Experimental results

Q: What unit cell volume has been measured for UMn2Si2 (ThCr2Si2 type, I4/mmm, 10 atoms per cell)?
A: 158.2 Å³.

Task: give the experimental result for HoNiAl (ZrNiAl type, P-62m, 9 atoms per cell).
Answer: unit cell volume 162.1 Å³

Q: What unit cell volume has been measured for Gd2O3 (Ia-3, Z = 16, 293 K, diffraction)?
A: 1264 Å³.

Task: give the experimental result for FeH12C2N2Cl4 (Pccn, Z = 4, 105 K, diffraction).
Answer: unit cell volume 975.5 Å³

Task: give the experimental result for MoS2 (R3m, hexagonal axes, 9 atoms per cell, diffraction).
Answer: unit cell volume 159.6 Å³

Task: give the experimental result for YB6 (CaB6 type, Pm-3m, 7 atoms per cell).
Answer: unit cell volume 69.07 Å³

Q: What unit cell volume has been measured for Cu2ZnGeS4 (I-4, Z = 2, 295 K, neutron powder Rietveld refinement)?
A: 300.1 Å³.

Q: What unit cell volume has been measured for C6H7O3NS (P21/c, 72 atoms per cell, 120 K, diffraction)?
A: 681.5 Å³.

Task: give the experimental result for In6TeO12 (R-3, hexagonal axes, Z = 3, powder, cell quoted from ICSD 245526).
Answer: unit cell volume 694.2 Å³

Q: What unit cell volume has been measured for CuCo2S4 (spinel, Fd-3m, 56 atoms per cell)?
A: 846.9 Å³.

Task: give the experimental result for ZrCuSiP (P4/nmm, Z = 2, powder X-ray diffraction).
Answer: unit cell volume 119.8 Å³

Task: give the experimental result for ZrCl4 (Pa-3, 40 atoms per cell, diffraction).
Answer: unit cell volume 1099 Å³

Task: give the experimental result for VPO5 (P4/n, Z = 2, single crystal, single-crystal diffraction).
Answer: unit cell volume 160.2 Å³

Task: give the experimental result for LiGeBO4 (I-4, Z = 2).
Answer: unit cell volume 139.7 Å³

Task: give the experimental result for Cd5B3O9F (Cm, Z = 2, 293 K, diffraction).
Answer: unit cell volume 436.6 Å³

Task: give the experimental result for BaC6O5N2H4 (P-1, Z = 2, 295 K, diffraction).
Answer: unit cell volume 423.1 Å³

Task: give the experimental result for SbI5F6 (P-1, Z = 3, diffraction).
Answer: unit cell volume 998.5 Å³

Task: give the experimental result for TmMnO3 (orthorhombic perovskite, Pnma, 20 atoms per cell, powder, 300 K, Pnma setting, diffraction).
Answer: unit cell volume 222.2 Å³

Task: give the experimental result for Cu2FeGeSe4 (stannite, I-42m, 16 atoms per cell, 300 K).
Answer: unit cell volume 346 Å³

Q: What unit cell volume has been measured for NdCoGe (P4/nmm, 6 atoms per cell, diffraction)?
A: 116.3 Å³.

Task: give the experimental result for AlNd3N (cubic antiperovskite, Pm-3m, 5 atoms per cell).
Answer: unit cell volume 118.4 Å³

Task: give the experimental result for AgInP2Se6 (P-31c, Z = 2, powder, X-ray diffraction).
Answer: unit cell volume 485.2 Å³

Task: give the experimental result for Ca(FeP)2 (I4/mmm, Z = 2).
Answer: unit cell volume 148.4 Å³

Q: What unit cell volume has been measured for PuBe13 (NaZn13 type, Fm-3c, 112 atoms per cell, Pu-rich, X-ray diffraction)?
A: 1086 Å³.

Q: What unit cell volume has been measured for EuSi2 (α-ThSi2 type, I41/amd, 12 atoms per cell, single crystal, single-crystal X-ray diffraction)?
A: 253 Å³.

Q: What unit cell volume has been measured for SbPd (P63/mmc, 4 atoms per cell, diffraction)?
A: 80.42 Å³.

Task: give the experimental result for AlSCl3O2 (P-1, 14 atoms per cell, 168 K, diffraction).
Answer: unit cell volume 316.1 Å³

Q: What unit cell volume has been measured for KSrCO3F (P-6m2, Z = 1, 293 K, diffraction)?
A: 112.5 Å³.

Task: give the experimental result for K2Fe2B2O7 (P321, 39 atoms per cell, 93 K, diffraction).
Answer: unit cell volume 564.1 Å³

Task: give the experimental result for Co2ScAl (L2_1, Fm-3m, 16 atoms per cell).
Answer: unit cell volume 211.7 Å³

Task: give the experimental result for Re3B (Cmcm, 16 atoms per cell, diffraction).
Answer: unit cell volume 195.3 Å³

Task: give the experimental result for MoBe2 (MgZn2 type, P63/mmc, Z = 4).
Answer: unit cell volume 125.7 Å³